Computed values

HfZrO4 [Pc], aluminum at the hafnium position neighboring aluminum at the zirconium position, ordered mixed crystal by DFT (r2SCAN) (remark: the host may rearrange around Al_Hf–Al_Zr(0)) => metastable acceptor ionization energy (0/-) 0.91 eV
KCd(CO3)2 [C2/c] by hybrid DFT (HSE06) => calculated spin-resolved band gap (one channel) 6.28 eV
NaLiZnTe2 [P3m1], (0001) biaxial strain, ε∥ = +3%, ε⊥ = 0 by mTASK => directionally averaged hole effective mass (harmonic mean) 0.586 mₑ
SiO2 [P-1] by DFT (r2SCAN) => mean atomic volume 19 Å^3/atom [measured: SiO2 (P3221): volume = 12.54 Å³/atom (diffraction)]
C14H12F2N4O4 [Cc] by r²SCAN+rVV10 => calculated Eg 3.6 eV
NaTaO3/AgTaO3 on SrHf0.25Ti0.75O3(001) by a dielectric-dependent hybrid+SOC (remark: this method failed a lab check: barrier for electrons) => conduction-band edge of AgTaO3 above that of NaTaO3 -0.148 eV
monoclinic V2O5(001)/tetragonal ScVO4(100) heterointerface by r²SCAN+rVV10 with HSE06 band edges => valence-band edge of V2O5 above that of ScVO4 -1.69 eV, conduction-band edge of V2O5 above that of ScVO4 -3.00 eV
Ta4Nb5W [P4/mmm] by DFT (r2SCAN) => σ_abs/V for a small spherical nanoparticle in water at λ = 400–700 nm 14 μm²/μm³, σ_abs/V for a small spherical nanoparticle in water at λ = 700–1350 nm 5.2 μm²/μm³
TiCo2Ge [Fm-3m], +2% biaxial strain in the (110) plane by DFT (r2SCAN) => lowest zone-center optical phonon frequency (negative if imaginary) 190.7 cm-1
PbThCl6 [R-3] by r²SCAN+rVV10 => nearest-neighbour Th–Cl distance 2.69 Å, nearest-neighbour Pb–Cl distance 2.88 Å
Lu3BiO3 [C2/m] by HSE06+SOC => undoped Seebeck coefficient along the best-conducting direction at 300 K 834 μV K⁻¹, undoped Seebeck coefficient along the best-conducting direction at 600 K 460 μV K⁻¹, undoped Seebeck coefficient along the best-conducting direction at 900 K 338 μV K⁻¹, thermopower S at 300 K (undoped, direction of second-highest electrical conductivity) -99 μV K⁻¹, thermopower S at 600 K (undoped, direction of second-highest electrical conductivity) -74 μV K⁻¹, thermopower S at 900 K (undoped, direction of second-highest electrical conductivity) -65 μV K⁻¹
(11-20)-oriented Ca2MgO3 surface [P-3m1], 8.1 Å slab by hybrid DFT (HSE06) => calculated lowest direct bandgap 3.371 eV